{"formula": "half-Heusler MgCuSb", "xc": "r2SCAN", "phonon-limited resistivity at 300 K along the best direction in r2SCAN [μΩ cm]": 25.88, "ratio of the highest to the lowest resistivity by direction in r2SCAN": 1, "phonon-limited resistivity at 77 K by Ziman's formula in r2SCAN [μΩ cm]": 4.33, "rise of the phonon-limited resistivity with temperature at 300 K [% per K]": 0.36, "Drude lifetime of the electrons at 300 K in r2SCAN [fs]": 39.6, "plasma energy in r2SCAN [eV]": 2.18}
{"formula": "CoNiBe2", "sg": "Fm-3m", "xc": "r2SCAN", "phonon-limited resistivity at 300 K along the best direction in r2SCAN [μΩ cm]": 3.40, "ratio of the highest to the lowest resistivity by direction in r2SCAN": 1, "phonon-limited resistivity at 77 K by Ziman's formula in r2SCAN [μΩ cm]": 0.25, "rise of the phonon-limited resistivity with temperature at 300 K in r2SCAN [% per K]": 0.446, "Drude lifetime of the electrons at 300 K in r2SCAN [fs]": 39.2, "plasma energy in r2SCAN [eV]": 6.06}
{"formula": "CrB-type YGe", "sg": "Cmcm", "xc": "r2SCAN", "phonon-limited resistivity at 300 K along the best direction in r2SCAN [μΩ cm]": 13.93, "ratio of the highest to the lowest resistivity by direction in r2SCAN": 6.71, "phonon-limited resistivity at 77 K by Ziman's formula in r2SCAN [μΩ cm]": 4.37, "rise of the phonon-limited resistivity with temperature at 300 K in r2SCAN [% per K]": 0.36, "Drude lifetime of the electrons at 300 K in r2SCAN [fs]": 11.6, "plasma energy in r2SCAN [eV]": 3.86}
{"formula": "half-Heusler MgPtSn", "xc": "r2SCAN", "phonon-limited resistivity at 300 K along the best direction in r2SCAN [μΩ cm]": 7.14, "ratio of the highest to the lowest resistivity by direction in r2SCAN": 1, "phonon-limited resistivity at 77 K by Ziman's formula in r2SCAN [μΩ cm]": 1.31, "rise of the phonon-limited resistivity with temperature at 300 K in r2SCAN [% per K]": 0.35, "Drude lifetime of the electrons at 300 K [fs]": 12.6, "plasma energy in r2SCAN [eV]": 7.36}
{"formula": "Nb4AlGeC2", "sg": "P-6m2", "xc": "r2SCAN", "phonon-limited resistivity at 300 K along the best direction in r2SCAN [μΩ cm]": 14.58, "ratio of the highest to the lowest resistivity by direction in r2SCAN": 6.78, "phonon-limited resistivity at 77 K by Ziman's formula in r2SCAN [μΩ cm]": 2.31, "rise of the phonon-limited resistivity with temperature at 300 K [% per K]": 0.41, "Drude lifetime of the electrons at 300 K in r2SCAN [fs]": 13.8, "plasma energy in r2SCAN [eV]": 4.17}
{"formula": "CaAg2", "sg": "Imma", "xc": "r2SCAN", "phonon-limited resistivity at 300 K along the best direction in r2SCAN [μΩ cm]": 5.81}
{"formula": "NbV2", "sg": "Fd-3m", "xc": "r2SCAN", "phonon-limited resistivity at 300 K along the best direction in r2SCAN [μΩ cm]": 99.77, "ratio of the highest to the lowest resistivity by direction in r2SCAN": 1, "phonon-limited resistivity at 77 K by Ziman's formula in r2SCAN [μΩ cm]": 12.55, "rise of the phonon-limited resistivity with temperature at 300 K in r2SCAN [% per K]": 0.38, "Drude lifetime of the electrons at 300 K in r2SCAN [fs]": 4.7, "plasma energy in r2SCAN [eV]": 3.24}
{"formula": "D023-ZrGa3", "xc": "r2SCAN", "phonon-limited resistivity at 300 K along the best direction in r2SCAN [μΩ cm]": 10.21}
{"formula": "Li2CuP2", "sg": "I-4m2", "xc": "r2SCAN", "phonon-limited resistivity at 300 K along the best direction in r2SCAN [μΩ cm]": 11.19, "ratio of the highest to the lowest resistivity by direction in r2SCAN": 1.18, "phonon-limited resistivity at 77 K by Ziman's formula in r2SCAN [μΩ cm]": 1.47, "rise of the phonon-limited resistivity with temperature at 300 K in r2SCAN [% per K]": 0.39, "Drude lifetime of the electrons at 300 K in r2SCAN [fs]": 17.7, "plasma energy in r2SCAN [eV]": 4.71}
{"formula": "CaCu2Ge2", "sg": "I4/mmm", "xc": "r2SCAN", "phonon-limited resistivity at 300 K along the best direction in r2SCAN [μΩ cm]": 7.24, "ratio of the highest to the lowest resistivity by direction in r2SCAN": 1.67, "phonon-limited resistivity at 77 K by Ziman's formula in r2SCAN [μΩ cm]": 1.61, "rise of the phonon-limited resistivity with temperature at 300 K in r2SCAN [% per K]": 0.36, "Drude lifetime of the electrons at 300 K in r2SCAN [fs]": 13.8, "plasma energy in r2SCAN [eV]": 5.99}
{"formula": "fluorite-type YH2", "xc": "r2SCAN", "phonon-limited resistivity at 300 K along the best direction in r2SCAN [μΩ cm]": 15.97, "ratio of the highest to the lowest resistivity by direction in r2SCAN": 1, "phonon-limited resistivity at 77 K by Ziman's formula in r2SCAN [μΩ cm]": 2.08, "rise of the phonon-limited resistivity with temperature at 300 K in r2SCAN [% per K]": 0.41, "Drude lifetime of the electrons at 300 K in r2SCAN [fs]": 13.6, "plasma energy in r2SCAN [eV]": 4.75, "lab value": "YH2 (Fm-3m): plasma energy = 4.45 eV (film, ellipsometry)"}
{"formula": "Li2Be3Si", "sg": "P63/mmc", "xc": "r2SCAN", "phonon-limited resistivity at 300 K along the best direction in r2SCAN [μΩ cm]": 10.12, "ratio of the highest to the lowest resistivity by direction in r2SCAN": 1.72, "phonon-limited resistivity at 77 K by Ziman's formula in r2SCAN [μΩ cm]": 0.49, "rise of the phonon-limited resistivity with temperature at 300 K [% per K]": 0.514, "Drude lifetime of the electrons at 300 K in r2SCAN [fs]": 45.3, "plasma energy in r2SCAN [eV]": 2.77}
{"formula": "LaRh2B2C", "sg": "I4/mmm", "xc": "r2SCAN", "phonon-limited resistivity at 300 K along the best direction in r2SCAN [μΩ cm]": 13.45, "ratio of the highest to the lowest resistivity by direction in r2SCAN": 1.72, "phonon-limited resistivity at 77 K by Ziman's formula in r2SCAN [μΩ cm]": 2.16, "rise of the phonon-limited resistivity with temperature at 300 K in r2SCAN [% per K]": 0.403, "Drude lifetime of the electrons at 300 K in r2SCAN [fs]": 15.8, "plasma energy in r2SCAN [eV]": 4.45}
{"formula": "ScMoB3", "sg": "Cmcm", "xc": "r2SCAN", "phonon-limited resistivity at 300 K along the best direction in r2SCAN [μΩ cm]": 17.76, "ratio of the highest to the lowest resistivity by direction in r2SCAN": 1.57, "phonon-limited resistivity at 77 K by Ziman's formula in r2SCAN [μΩ cm]": 2.06, "rise of the phonon-limited resistivity with temperature at 300 K in r2SCAN [% per K]": 0.445, "Drude lifetime of the electrons at 300 K in r2SCAN [fs]": 17.2, "plasma energy in r2SCAN [eV]": 3.55}
{"formula": "Y3As2Te", "sg": "P-3m1", "xc": "r2SCAN", "phonon-limited resistivity at 300 K along the best direction in r2SCAN [μΩ cm]": 15.61, "ratio of the highest to the lowest resistivity by direction in r2SCAN": 2.94, "phonon-limited resistivity at 77 K by Ziman's formula in r2SCAN [μΩ cm]": 2.98, "rise of the phonon-limited resistivity with temperature at 300 K in r2SCAN [% per K]": 0.363, "Drude lifetime of the electrons at 300 K in r2SCAN [fs]": 21.0, "plasma energy in r2SCAN [eV]": 3.42}
{"formula": "Rh3ZnAl2", "sg": "P-3m1", "xc": "r2SCAN", "phonon-limited resistivity at 300 K along the best direction in r2SCAN [μΩ cm]": 3.02, "ratio of the highest to the lowest resistivity by direction in r2SCAN": 1.39, "phonon-limited resistivity at 77 K by Ziman's formula in r2SCAN [μΩ cm]": 0.42, "rise of the phonon-limited resistivity with temperature at 300 K in r2SCAN [% per K]": 0.38, "Drude lifetime of the electrons at 300 K [fs]": 55.8, "plasma energy in r2SCAN [eV]": 5.13}
{"formula": "Y2AgCd", "sg": "P4/mmm", "xc": "r2SCAN", "phonon-limited resistivity at 300 K along the best direction in r2SCAN [μΩ cm]": 33.25}
{"formula": "KIr2P2", "sg": "I4/mmm", "xc": "r2SCAN", "phonon-limited resistivity at 300 K along the best direction in r2SCAN [μΩ cm]": 15.53, "ratio of the highest to the lowest resistivity by direction in r2SCAN": 10.22, "phonon-limited resistivity at 77 K by Ziman's formula in r2SCAN [μΩ cm]": 3.09, "rise of the phonon-limited resistivity with temperature at 300 K in r2SCAN [% per K]": 0.38, "Drude lifetime of the electrons at 300 K in r2SCAN [fs]": 17.6, "plasma energy in r2SCAN [eV]": 3.54}
{"formula": "Sc3B4S", "sg": "P-6m2", "xc": "r2SCAN", "phonon-limited resistivity at 300 K along the best direction in r2SCAN [μΩ cm]": 13.69, "ratio of the highest to the lowest resistivity by direction in r2SCAN": 2.24, "phonon-limited resistivity at 77 K by Ziman's formula in r2SCAN [μΩ cm]": 0.54, "rise of the phonon-limited resistivity with temperature at 300 K [% per K]": 0.52, "Drude lifetime of the electrons at 300 K in r2SCAN [fs]": 17.0, "plasma energy in r2SCAN [eV]": 4.15}
{"formula": "ScPdSn", "sg": "F-43m", "xc": "r2SCAN", "phonon-limited resistivity at 300 K along the best direction in r2SCAN [μΩ cm]": 31.24, "ratio of the highest to the lowest resistivity by direction in r2SCAN": 1, "phonon-limited resistivity at 77 K by Ziman's formula in r2SCAN [μΩ cm]": 5.14, "rise of the phonon-limited resistivity with temperature at 300 K in r2SCAN [% per K]": 0.36, "Drude lifetime of the electrons at 300 K in r2SCAN [fs]": 8.4, "plasma energy in r2SCAN [eV]": 4.32}
{"formula": "RbBaNiH6", "sg": "F-43m", "xc": "r2SCAN", "phonon-limited resistivity at 300 K along the best direction in r2SCAN [μΩ cm]": 26.24}
{"formula": "Ni2Al2Ge", "sg": "P-3m1", "xc": "r2SCAN", "phonon-limited resistivity at 300 K along the best direction in r2SCAN [μΩ cm]": 6.28, "ratio of the highest to the lowest resistivity by direction in r2SCAN": 2.95, "phonon-limited resistivity at 77 K by Ziman's formula [μΩ cm]": 0.95, "rise of the phonon-limited resistivity with temperature at 300 K in r2SCAN [% per K]": 0.383, "Drude lifetime of the electrons at 300 K in r2SCAN [fs]": 20.5, "plasma energy in r2SCAN [eV]": 5.45}
{"formula": "LiMgIrAl", "sg": "R-3m", "xc": "r2SCAN", "phonon-limited resistivity at 300 K along the best direction in r2SCAN [μΩ cm]": 7.63}
{"formula": "MgRh2Al", "sg": "P4/mmm", "xc": "r2SCAN", "phonon-limited resistivity at 300 K along the best direction in r2SCAN [μΩ cm]": 2.89, "ratio of the highest to the lowest resistivity by direction in r2SCAN": 1.09, "phonon-limited resistivity at 77 K by Ziman's formula in r2SCAN [μΩ cm]": 0.39, "rise of the phonon-limited resistivity with temperature at 300 K in r2SCAN [% per K]": 0.38, "Drude lifetime of the electrons at 300 K in r2SCAN [fs]": 43.5, "plasma energy in r2SCAN [eV]": 6.15}
{"formula": "Ca3RhPt2Cd3", "sg": "P-62m", "xc": "r2SCAN", "phonon-limited resistivity at 300 K along the best direction in r2SCAN [μΩ cm]": 14.48, "ratio of the highest to the lowest resistivity by direction in r2SCAN": 1.53, "phonon-limited resistivity at 77 K by Ziman's formula in r2SCAN [μΩ cm]": 3.21, "rise of the phonon-limited resistivity with temperature at 300 K in r2SCAN [% per K]": 0.348, "Drude lifetime of the electrons at 300 K [fs]": 27.6, "plasma energy in r2SCAN [eV]": 3.29}
{"formula": "SrCaRhH6", "sg": "F-43m", "xc": "r2SCAN", "phonon-limited resistivity at 300 K along the best direction in r2SCAN [μΩ cm]": 17.41, "ratio of the highest to the lowest resistivity by direction in r2SCAN": 1, "phonon-limited resistivity at 77 K by Ziman's formula in r2SCAN [μΩ cm]": 1.83, "rise of the phonon-limited resistivity with temperature at 300 K in r2SCAN [% per K]": 0.523, "Drude lifetime of the electrons at 300 K in r2SCAN [fs]": 33.9, "plasma energy in r2SCAN [eV]": 2.88}
{"formula": "ScH", "sg": "P-3m1", "xc": "r2SCAN", "phonon-limited resistivity at 300 K along the best direction in r2SCAN [μΩ cm]": 21.72, "ratio of the highest to the lowest resistivity by direction in r2SCAN": 4.48, "phonon-limited resistivity at 77 K by Ziman's formula in r2SCAN [μΩ cm]": 4.07, "rise of the phonon-limited resistivity with temperature at 300 K in r2SCAN [% per K]": 0.39, "Drude lifetime of the electrons at 300 K [fs]": 15.6, "plasma energy in r2SCAN [eV]": 3.27}
{"formula": "ZrSiTe", "sg": "P4/nmm", "xc": "r2SCAN", "phonon-limited resistivity at 300 K along the best direction in r2SCAN [μΩ cm]": 13.15, "ratio of the highest to the lowest resistivity by direction in r2SCAN": 12.61, "phonon-limited resistivity at 77 K by Ziman's formula in r2SCAN [μΩ cm]": 2.03, "rise of the phonon-limited resistivity with temperature at 300 K in r2SCAN [% per K]": 0.39, "Drude lifetime of the electrons at 300 K in r2SCAN [fs]": 21.1, "plasma energy in r2SCAN [eV]": 3.50}
{"formula": "LaGa2", "sg": "P6/mmm", "xc": "r2SCAN", "phonon-limited resistivity at 300 K along the best direction in r2SCAN [μΩ cm]": 44.23, "ratio of the highest to the lowest resistivity by direction in r2SCAN": 2.09, "phonon-limited resistivity at 77 K by Ziman's formula [μΩ cm]": 11.33, "rise of the phonon-limited resistivity with temperature at 300 K in r2SCAN [% per K]": 0.34, "Drude lifetime of the electrons at 300 K in r2SCAN [fs]": 6.2, "plasma energy in r2SCAN [eV]": 3.84}
{"formula": "ScNbC2", "sg": "R-3m", "xc": "r2SCAN", "phonon-limited resistivity at 300 K along the best direction in r2SCAN [μΩ cm]": 25.02, "ratio of the highest to the lowest resistivity by direction in r2SCAN": 1.02, "phonon-limited resistivity at 77 K by Ziman's formula in r2SCAN [μΩ cm]": 2.27, "rise of the phonon-limited resistivity with temperature at 300 K [% per K]": 0.46, "Drude lifetime of the electrons at 300 K in r2SCAN [fs]": 16.4, "plasma energy in r2SCAN [eV]": 3.44}
{"formula": "ScBe4P4", "sg": "P-3m1", "xc": "r2SCAN", "phonon-limited resistivity at 300 K along the best direction in r2SCAN [μΩ cm]": 37.81, "ratio of the highest to the lowest resistivity by direction in r2SCAN": 1.72, "phonon-limited resistivity at 77 K by Ziman's formula in r2SCAN [μΩ cm]": 4.37, "rise of the phonon-limited resistivity with temperature at 300 K [% per K]": 0.437, "Drude lifetime of the electrons at 300 K in r2SCAN [fs]": 11.9, "plasma energy in r2SCAN [eV]": 3.06}
{"formula": "Rh2P", "sg": "Fm-3m", "xc": "r2SCAN", "phonon-limited resistivity at 300 K along the best direction in r2SCAN [μΩ cm]": 3.93}